Computed values

formula, space group, case, functional, atomic volume [A^3/atom], experiment
NiSnSb2S6, P-1, -, r2SCAN+rVV10, 22.6, -
As2K2Pd, Cmcm, -, r2SCAN meta-GGA, 28.2, -
Hf2.571Nb2.429Te4, I4/m, randomly mixed alloy, r2SCAN meta-GGA, 23.1, -
O4SbSc, I4_1md, -, r2SCAN meta-GGA, 11.8, -
Cu2Mg3Tl, P4/mmm, -, HSE06 hybrid DFT, 18.5, -
RuNiGe2, P4/mmm, -, MACE-MPA-0 (machine-learned potential), 13.4, -
C12H23NO6, P1, -, r2SCAN+rVV10, 8.3, "volume = 8.85 Å³/atom (170 K, diffraction)"
niobium hemicarbide, P-3m1, -3.6% uniaxial strain along [0001], r2SCAN meta-GGA, 13.8, -
Sn2YZn, P4/mmm, -, r2SCAN meta-GGA, 23.1, -
CdInPS, R3m, -, PET-OMAD-S (machine-learned potential), 25.1, -
CdHg2S3, Cc, -, Stillinger-Weber (force field), 25.0, -
AsGa5InSb5, P3m1, -1.2% uniaxial strain along [0001], AM05, 28.5, -
BBr2MgNaO3Zn, R3, -, PBE0, 21.4, -
Nb2S5, P2_1/m, -, rVV10, 23.7, -
O8Rb3Ta2Y, P-3m1, -, r2SCAN meta-GGA, 18.8, -
Al2GaIn5O12, P1, +2% biaxial strain in the (100) plane, DFT (PBEsol), 11.7, -